Calculated properties

| Compound | Symmetry | Case | lab value | Theory | Cell volume per atom [Å³ per atom] |
|---|---|---|---|---|---|
| Sn2Be2AsP3 | C2 | - | - | r²SCAN+rVV10 | 20 |
| PuPaCdO6 | P42nm | - | - | r²SCAN+U | 15 |
| InAuCu2Sn8 | I4/mmm | - | - | DFT-HSE06 | 25 |
| Pt9NiTa2 | P4/mmm | - | - | DFT-r2SCAN | 15 |
| Ir5Ta3 | Amm2 | - | - | r²SCAN+SOC | 15 |
| MnP-type PdSi | Pnma | uniaxially strained by -3.6% along [001] | unstrained PdSi (Pnma): volume 14.65 Å³/atom (diffraction) | DFT-PBEsol | 14 |
| ordered AlP0.5Sb0.5 | P3m1 | at a pressure of 2 GPa | - | PBEsol+D3 | 24 |
| NbZr2ScO | P4/mmm | - | - | DFT-r2SCAN | 18 |
| PbFe2Sr3O9 | P-3m1 | - | - | DFT-r2SCAN | 12 |
| MnLaN2 | Pmmn | - | - | DFT-r2SCAN | 13 |
| Zn8NbTi3 | P3m1 | - | - | DFT-r2SCAN | 15 |
| Y7Li3Ge2S8 | P1 | - | - | HSEsol | 21 |